Computed values

| Compound | Space group | Case | experimental value | Functional | Remark | Sommerfeld coefficient γ [mJ/(mol K²)] |
|---|---|---|---|---|---|---|
| Ta5Cr4 | #139 | - | - | PBEsol+DMFT | - | 22.113 |
| LiSmPd2P2 | P-3m1 | on the lattice of LiSmCu2P2 | - | PBEsol+DMFT | - | 8.196 |
| PdPt2AgO6 | #65 | +0.8% (001) biaxial strain | - | PBEsol+DMFT | - | 13.88 |
| CoNi5 | #12 | - | - | PBEsol+DMFT | - | 139.80 |
| Ti5Co | #123 | - | - | PBEsol+DMFT | - | 23.628 |
| Ba3Nb2SnO9 | #164 | - | - | PBEsol+DMFT | - | 23.54 |
| VCu2Ge | #139 | ε_[110] = -1%, uniaxial | - | PBEsol+DMFT | - | 15.636 |
| Zr2Nb2VN5 | P3m1 | - | - | PBEsol+DMFT | - | 10.98 |
| TaMoSi2 | #25 | - | - | PBEsol+DMFT | - | 5.252 |
| VPt2Ni | #22 | - | - | PBEsol+DMFT | - | 13.504 |
| paramontroseite VO2 | - | +1% (001) biaxial strain | - | PBEsol+DMFT | - | 27.654 |
| VSi2C3 | #8 | - | - | PBEsol+DMFT | - | 13.020 |
| TiN | #187 | - | TiN (B1, Fm-3m): Sommerfeld coefficient = 3.3 mJ/(mol K²) (low-temperature specific heat) | PBEsol+DMFT | - | 8.710 |
| Mn2P | I4/mcm | +1.2% shear strain between [001] and [110] | unstrained Mn2P (P-62m): Sommerfeld coefficient = 23.7 mJ/(mol K²) (by adiabatic calorimetry) | PBEsol+DMFT | - | 14.979 |
| NiAu5Pd2 | #21 | - | - | PBEsol+DMFT | - | 12.280 |
| (001)-oriented La2Rh2Zn surface | #15 | 3.8 Å thick film | - | PBEsol+DMFT | - | 8.020 |
| CoNi2 | #12 | - | - | PBEsol+DMFT | - | 62.28 |
| MoCo2CuAl4 | #166 | - | - | PBEsol+DMFT | - | 14.448 |
| Sc5PdSn4 | #123 | - | - | PBEsol+DMFT | - | 22.09 |
| CaCuCl6 | #148 | - | - | PBEsol+DMFT | - | 20.496 |
| Sc3Co6Cd2In | #12 | - | - | PBEsol+DMFT | - | 35.48 |
| MoFeIrPb | #160 | fixed MoFeIrGe cell | - | PBEsol+DMFT | - | 68.68 |
| RuIr2Co2 | #164 | - | - | PBEsol+DMFT | - | 44.350 |
| TiAlN2 | Pmmn | - | - | PBEsol+DMFT | - | 4.012 |
| Ru8Ge | I4/mmm | - | - | PBEsol+DMFT | - | 23.796 |
| Hf2MnCo3 | R-3m | -1% biaxial strain in the (0001) plane | - | PBEsol+DMFT | - | 47.646 |
| Pt2Ni5 | #12 | - | - | PBEsol+DMFT | - | 73.92 |
| Co2Pd2Ni | I4mm | - | - | PBEsol+DMFT | - | 137.50 |
| CaFeIrGe2 | #119 | - | - | PBEsol+DMFT | - | 26.115 |
| RuIr3 | #221 | fixed ZrIr3 cell | - | PBEsol+DMFT | - | 10.628 |
| WRh2Al | #123 | +2% (100) biaxial strain | - | PBEsol+DMFT | doubtful: differences from other cells or methods may come from unequal k-meshes, smearings or other settings | 3.156 |
| CuWS4 | #13 | - | - | PBEsol+DMFT | - | 7.980 |